Calculations on n-type carriers in Cu2 Ga1 In1 O4 (space group P-3m1, trigonal) with r²SCAN+SOC (remark: The undoped crystal's own electrons and holes change the coefficient by 10 μV/K or more up to 10¹⁹ per cm³ at 900 K, and the second set's often at heavier doping and lower temperature too. Those values hang on the gap, and on giving electrons and holes the same relaxation time. r2SCAN usually makes a gap too narrow. HSE06 gives these bands a gap of 1.86 eV) yield a S (900 K, doping 1e+18 cm⁻³) of -296 μV/K, a S (900 K, doping 1e+19 cm⁻³) of -328 μV/K and a S (900 K, doping 1e+20 cm⁻³) of -162 μV/K.

With r²SCAN+rVV10 with HSE06 band edges, we obtain for interstitial H in Rb2AgNbS4 (space group Fddd) a (0/1+) donor level above the valence band of 1.82 eV, a (0/1+) donor level below the conduction band of 1.31 eV, a (1-/0) acceptor level above the valence band of 2.08 eV and a (1-/0) acceptor level below the conduction band of 1.05 eV.

With r2SCAN meta-GGA, we obtain for thortveitite-type scandium pyrosilicate a shear modulus μ of 78.3 GPa, a modulus of elasticity of 204 GPa, a Poisson's coefficient ν of 0.30, a density ρ of 3.39 g/cm3, a B of 171 GPa and a universal elastic anisotropy index of 0.50. Measurements on it find a Young's modulus of 229 GPa (beta (type C), ceramic, 300 K, nanoindentation) and a density of 3.3 g/cm³ (thortveitite).

With r²SCAN+rVV10, we obtain for Cd1 In1 S1 Sb1 (space group R3m, rhombohedral) (absolute temperature 300 K) a lattice thermal conductivity along the a axis within a single 100 nm grain of 3.5 W m⁻¹ K⁻¹, a lattice contribution to the thermal conductivity along b within one grain of size 100 nm of 3.5 W m⁻¹ K⁻¹ and a κ_L along c in a single 100 nm grain of 2.6 W m⁻¹ K⁻¹.

Calculations on a (010) slab of K6 O1 S6 Si2 (space group P21/c, monoclinic) (top layer K, then S and K) with r²SCAN+rVV10 yield a change in distance of the outermost K atoms from the slab midplane on relaxation of -0.07 Å.

Calculations on Sr5(AsO4)3F (space group P63/m) with r2SCAN meta-GGA yield a √⟨u²⟩ per Cartesian component for Sr at 298 K of 0.093 Å, a √⟨u²⟩ per Cartesian component for As at 298 K of 0.077 Å, a √⟨u²⟩ per Cartesian component for O at 298 K of 0.120 Å and a √⟨u²⟩ per Cartesian component for F at 298 K of 0.147 Å.

Calculations on F5 Fe1 Rb2 (space group Pnma, orthorhombic) with r²SCAN+U yield a linear pressure coefficient of E_g of -7.9 meV/GPa, a calculated band-gap deformation potential dE_g/d ln V of 0.29 eV, a calculated V(∂E_g^dir/∂V) of 0.33 eV, a log-log slope of magnetic moment versus volume of 0.01 and a B of 36.4 GPa.

Calculations on Pb5 Pt6 Sn1 (space group R32, rhombohedral) (biaxially strained by -1.5% in the (0001) plane) with r²SCAN+SOC yield an average volume per atom of 21.4 Å3/atom.

Calculations on CuZnSeS (space group R3m) with r2SCAN meta-GGA yield a ρλ figure of merit along the worst transport axis of 20.8 ×10⁻¹⁶ Ω m².

With r2SCAN meta-GGA, we obtain for the 119Sn Mössbauer spectrum of Ag2Ga2Sn (space group C2/m) an isomer shift at Sn nuclei (CaSnO3 or SnO2 standard) of 2.48 mm/s, a nuclear quadrupole splitting of Sn of 1.53 mm/s, a V_zz(Sn) of -18.2 ×10²¹ V/m² and a η_Q(Sn) of 0.30.

With r²SCAN+rVV10, we obtain for the tetragonal silver aluminum sulfide (101)/tetragonal magnesium fluoride (110) interface a work of separation of 0.451 J m-2, a shortest interatomic distance across the interface of 1.79 Å and an interfacial dipole shift of 0.791 eV.

Calculations on Am1 La5 Pu1 Th8 (space group P3m1, trigonal) with r²SCAN+rVV10 (remark: the magnetic order is undecided) yield a magnetic moment of 0.00 μB per atom.

With r²SCAN0, we obtain for wurtzite gallium mononitride (space group P63mc, hexagonal) a B_0 of 214 GPa. As measured, it has a bulk modulus of 194 GPa (hexagonal, Voigt average of measured single-crystal stiffnesses).

With r²SCAN+rVV10, we obtain for S2 Se2 Sn3 Te2 (space group P3m1, trigonal) a density of states within about 0.2 eV of the Fermi energy of 0.216 states/eV per atom.

Calculations on CrB-type ZrAl with r2SCAN meta-GGA yield a Fermi velocity v_F (rms) of 0.51 ×10⁶ m/s, a logarithmic average phonon frequency ω_log of 17 meV, a coupling-weighted RMS phonon energy of 21 meV, a product λ⟨ω²⟩ of electron-phonon coupling strength and mean-square phonon energy of 190 meV², an energy below which phonons contribute 50% of the EPC constant λ of 16 meV and a ħω_max of 49 meV.

Calculations on ZrPt2Cu (space group I4/mmm) with HSE06 hybrid DFT yield a frequency of the lowest Γ-point optical mode (negative values denote imaginary frequencies) of 117.7 cm-1.

With DFT (PBEsol), we obtain for Hf1 Pt1 Si1 (space group Imm2, orthorhombic) an average volume per atom of 16.2 Å3/atom. In experiments on Hf1 Pt1 Si1 (Pnma), the volume is 15.91 Å³/atom (diffraction).

With r2SCAN meta-GGA, we obtain for CaC6 (space group P63/mmc) a spectral width of the indefinite-permittivity range of 0.82 eV and an average interband ε₂ between 800 and 2500 nm of 5.4.

With r²SCAN+rVV10, we obtain for Br2 Cs1 Tl1 (space group R-3m, rhombohedral) an electron DOS mass m_de of 0.48 m_e, an effective DOS N_c (T = 300 K) of 8.3e+18 cm^-3, an E_CB2 − E_CB1 of 1.85 eV, a hole effective mass of 2.4 m_e, a m_dh* of 7.0 m_e and a valence band effective density of states N_v at 300 K of 4.7e+20 cm^-3.

With r²SCAN+rVV10, we obtain for C22H16Cd3N30S6 (space group P-1) a mean net atomic charge of Cd from Bader analysis of 1.32 e, a mean net atomic charge of C from Bader analysis of 0.93 e, a mean net atomic charge of N from Bader analysis of -0.95 e, a mean net atomic charge of H from Bader analysis of 0.19 e and a mean net atomic charge of S from Bader analysis of 0.17 e.

Calculations on Ca5 Cd2 S6 Se3 Sr2 (space group P-3m1, trigonal) with r²SCAN+rVV10 yield an E_form of -2.05 eV per atom.

Calculations on Ir2 Ni1 Pt1 (space group Pmm2, orthorhombic) with r2SCAN meta-GGA yield an E_form of 0.01 eV per atom.

With r2SCAN meta-GGA, we obtain for Al2 C1 Nb3 (space group P4132, cubic) a magnetic moment of 0.00 μB per atom.

Calculations on Fe2 Lu2 O3 Se2 (space group I4/mmm, tetragonal) with DFT (PBEsol) yield an E_form of -1.89 eV per atom.